Computed values

Formula  Space group  Functional  Result  experiment
Sc2PaMoO8  Cmmm  r²SCAN  T_ord (mean field) 39 K; Curie-Weiss temperature θ_CW -4.2 K  -
CsFe2Cl8  C2/m  r²SCAN  T_ord (mean field) 202 K; Curie-Weiss temperature θ_CW 149 K; width of the magnon spectrum 44 meV; maximum magnon velocity 7.8 km s⁻¹; lowest magnon propagation speed 1.3 km s⁻¹  -
cubic double perovskite Ba2CaOsO6  -  r²SCAN  T_ord (mean field) 148 K; Curie-Weiss temperature θ_CW 148 K; width of the magnon spectrum 80 meV  Curie-Weiss temperature -156.2 K (from a fit above 100 K, by magnetic susceptibility, on a polycrystal)
FrCoAlF6  Imma  r²SCAN+U  T_ord (mean field) 36 K; Curie-Weiss temperature θ_CW -36 K; width of the magnon spectrum 6.2 meV; maximum magnon velocity 3.4 km s⁻¹; lowest magnon propagation speed 0.56 km s⁻¹  -
RbVBr3  P63/mmc  r²SCAN+U+rVV10  T_ord (mean field) 400 K; Curie-Weiss temperature θ_CW -420 K  -
Cr2NiRh2  C2/m  r²SCAN  T_ord (mean field) 934 K; Curie-Weiss temperature θ_CW -1280 K; width of the magnon spectrum 241 meV  -
AgC2S2O6F6  P-1  r²SCAN+rVV10  T_ord (mean field) 172 K; Curie-Weiss temperature θ_CW -166 K; width of the magnon spectrum 91 meV; maximum magnon velocity 65 km s⁻¹  -
NiPd3Cu4  Immm  r²SCAN  T_ord (mean field) 191 K; Curie-Weiss temperature θ_CW 191 K  -
CuMgMn3O8  C2/m  r²SCAN+U  T_ord (mean field) 130 K; Curie-Weiss temperature θ_CW 104 K  -